Crystal; Space group; System; Theory; Result; observed
K9Au intermetallic; P63/m; -; r2SCAN; "density ρ 1.26 g/cc; atomisation energy per atom 1.09 eV atom⁻¹"; -
ClCoHO; P63mc; -; r2SCAN+rVV10; "density ρ 3.77 g/cc; energy above the lowest-energy combination of other phases 28 meV atom⁻¹; atomisation energy per atom 3.97 eV atom⁻¹"; -
potassium niobium vanadium nitride K2NbVN4; Pmma; -; r2SCAN+rVV10; "density ρ 3.71 g/cc; energy above the lowest-energy combination of other phases 37 meV atom⁻¹; atomisation energy per atom 5.06 eV atom⁻¹"; -
Cs3BiO4; I-42m; -; r2SCAN+rVV10; "density ρ 5.25 g/cc; energy above the lowest-energy combination of other phases 68 meV atom⁻¹; atomisation energy per atom 3.41 eV atom⁻¹"; -
tungsten osmium boride WOsB4; P-6m2; -; r2SCAN; "density ρ 12.50 g/cc; energy above the lowest-energy combination of other phases 5 meV atom⁻¹; atomisation energy per atom 7.11 eV atom⁻¹; electronic DOS g(EF) 0.29 per eV per atom"; -
Mg5Ga2 intermetallic; Ibam; -; r2SCAN; "density ρ 3.07 g/cc; energy above the lowest-energy combination of other phases -10 meV atom⁻¹; atomisation energy per atom 2.18 eV atom⁻¹; electronic DOS g(EF) 0.35 per eV per atom"; -
Cs3SrTlSn3 intermetallic; Cmc21; -; r2SCAN; "density ρ 4.62 g/cc; atomisation energy per atom 2.38 eV atom⁻¹"; -
hafnium titanium aluminum carbide Hf3TiAl2C2; P-3m1; P-3m1 ordering, 0% unlike pairs; r2SCAN; "density ρ 8.647 g/cc; average nearest-neighbor distance ⟨dNN⟩ 2.404 Å; length of lattice vector a 3.216 Å; c lattice constant 28.35 Å"; -
samarium zinc arsenide Sm2Zn6As7; P3m1; -; r2SCAN; "density ρ 6.07 g/cc; electronic DOS g(EF) 0.204 per eV per atom"; -
cubic Laves phase Ir2Y; -; -; PBEsol; "density ρ 14.94 g/cc; average nearest-neighbor distance ⟨dNN⟩ 2.802 Å; length of lattice vector a 7.494 Å; mean Ir-site bond distance (CN = 6) 2.649 Å"; a = 7.524 Å (diffraction)
PdSSe; Pc; -; r2SCAN+rVV10; "density ρ 5.85 g/cc; energy above the lowest-energy combination of other phases 16 meV atom⁻¹; atomisation energy per atom 3.71 eV atom⁻¹"; -
Mn2O6Sb; P42/mnm; -; r2SCAN+U; "density ρ 5.76 g/cc; electronic DOS g(EF) 0.086 per eV per atom"; -
chromium selenide CrSe; P4/nmm; -; LDA; "density ρ 6.20 g/cc; electronic DOS g(EF) 0.84 per eV per atom"; CrSe (hexagonal, P63/mmc): density = 6.1 g/cm³ (298 K)
Y2Ru2I; P63/mmc; -; r2SCAN+rVV10; "density ρ 6.54 g/cc; energy above the lowest-energy combination of other phases 64 meV atom⁻¹; atomisation energy per atom 5.34 eV atom⁻¹; electronic DOS g(EF) 0.36 per eV per atom"; -
Li2SbAs; P212121; no spin; r2SCAN; "density ρ 4.22 g/cc; atomisation energy per atom 2.65 eV atom⁻¹; electronic DOS g(EF) 0.026 per eV per atom"; -
bcc Li; -; (001) in-plane biaxial strain of -3%; PBEsol; "density ρ 0.571 g/cc; average nearest-neighbor distance ⟨dNN⟩ 2.976 Å; minimum first-shell distance around Li 2.976 Å; maximum distance from Li to its first-shell neighbors 2.976 Å; out-of-plane strain normal to (001) 5.923 %"; unstrained Li (Im-3m): density = 531 kg/m³ (natural isotopic composition)
hafnium zirconium nitride Hf4Zr4N; P3m1; -; PBE; "density ρ 9.67 g/cc; energy above the lowest-energy combination of other phases 3 meV atom⁻¹; atomisation energy per atom 6.60 eV atom⁻¹; electronic DOS g(EF) 0.66 per eV per atom"; -
As2KTe; Pnma; without spin polarization; r2SCAN+rVV10; "density ρ 4.07 g/cc; atomisation energy per atom 2.90 eV atom⁻¹"; -
KAu2In intermetallic; Cmcm; -; r2SCAN; "density ρ 9.19 g/cc; atomisation energy per atom 2.82 eV atom⁻¹; electronic DOS g(EF) 0.235 per eV per atom"; -
ScAg2Al intermetallic; Fm-3m; -; PBEsol; "density ρ 6.923 g/cc; average nearest-neighbor distance ⟨dNN⟩ 2.819 Å; length of lattice vector a 6.511 Å; mean Sc-site bond distance (CN = 8) 2.819 Å"; a = 6.564 Å
Zn2P2S6; P-1; -; r2SCAN; "density ρ 2.89 g/cc; energy above the lowest-energy combination of other phases 26 meV atom⁻¹; atomisation energy per atom 3.25 eV atom⁻¹"; Zn2P2S6 (monoclinic, C2/m): density = 3.18 g/cm³
lithium aluminum tin sulfide LiAlSnS4; I-4; -; r2SCAN; "density ρ 2.85 g/cc; energy above the lowest-energy combination of other phases 37 meV atom⁻¹; atomisation energy per atom 3.91 eV atom⁻¹"; -
lanthanum nickel zirconium oxide La2NiZrO6; P21/c; -; PBE; "density ρ 6.50 g/cc; energy above the lowest-energy combination of other phases 75 meV atom⁻¹; atomisation energy per atom 6.68 eV atom⁻¹"; -
PdCl3; Immm; -; r2SCAN+rVV10; "density ρ 4.10 g/cc; energy above the lowest-energy combination of other phases 39 meV atom⁻¹; atomisation energy per atom 2.72 eV atom⁻¹"; -